Compound & Space group & Case & Method & Remark & Result & lab value \\
\hline
orthorhombic BaY2Te4 & Pnma & - & HSE06 & - & calculated electronic band gap 1.47 eV & - \\
CaPdSn & P21/c & - & PBEsol & without LO-TO splitting & maximum zone-center phonon frequency (no LO-TO splitting) 218 1/cm & - \\
triclinic C4H6AuClN2 & P-1 & - & r2SCAN+rVV10 shifted to the HSE06 gap & - & long-wavelength refractive index 1.83; high-frequency dielectric constant 3.35; real refractive index (589 nm) 1.87; long-wavelength birefringence 0.116; birefringence Δn at 589 nm 0.130; Vd 28 & - \\
trigonal SnGeTe3 & P-31m & - & r2SCAN+rVV10 & - & density ρ 6.00 g/cm3; energy relative to competing phases -16 meV atom⁻¹; cohesive energy per atom 3.17 eV atom⁻¹; electronic DOS g(EF) 0.43 per eV per atom & - \\
hexagonal ScAl3C3 & P63/mmc & - & r²SCAN & - & E_hull 0.0 meV atom⁻¹; cohesive energy per atom 5.87 eV atom⁻¹; density ρ 3.32 g/cm3 & - \\
Hf2CSe & P63/mmc & - & TM & - & density of states N(E) averaged over approximately EF ± 0.4 eV 0.214 states/eV per atom & - \\
monoclinic Ca3Ce2TiP6 & C2/m & - & r²SCAN & - & electron effective mass 0.72 m₀ & - \\
Mg3HfSn4I18 & P3 & - & HSE06 & - & calculated Eg (with SOC) 2.41 eV; density ρ 4.42 g/cm3; energy relative to competing phases 14 meV atom⁻¹ & - \\
orthorhombic C4H14GaN & Pnma & - & r2SCAN+rVV10 & - & electron effective mass 0.93 m₀ & - \\
La2Ti13Se12 & C2/m & far pair & r²SCAN & - & density of states N(E) averaged over approximately EF ± 0.4 eV 0.696 states/eV per atom; pair interaction energy E_int (negative values indicate attraction) -1.442 eV & - \\
tetragonal Y3ZrCu4 & P4/mmm & - & r²SCAN & - & reflectance at 450 nm 36 %; reflectance at 550 nm 42 %; reflectance at 633 nm 47 %; reflectance at 650 nm 49 % & - \\
black orthorhombic CsPbI3 & - & - & LDA & - & a-axis length 8.943 angstrom; lattice parameter b 12.207 angstrom; c lattice constant 7.933 angstrom & a = 8.864, b = 12.484, c = 8.578 Å (295 K, diffraction, on the paper's own axes) \\
tetragonal CaPt2ZnSi & P4/nmm & neutral Zn vacancy (V(Zn)), 30-atom cell, from the pure elements & optB88-vdW & doubtful: it includes the strain energy of another functional's geometry & defect formation enthalpy ΔHf 1.25 eV & - \\
monoclinic C14H10N2Se & C2/c & - & r²SCAN & - & r²SCAN bandgap excluding SOC 2.90 eV & - \\
Ruddlesden–Popper Sr3Ti2O7 & I4/mmm & -1.6% biaxial strain in the (001) plane & MACE-MPA-0 (machine-learned potential) & - & strain energy Es 6.012 meV atom⁻¹; mean in-plane stress σ∥ (positive = tensile) -4.697 GPa & - \\
cubic perovskite AgNiF3 & - & - & r2SCAN+U & - & bulk modulus 103 GPa & - \\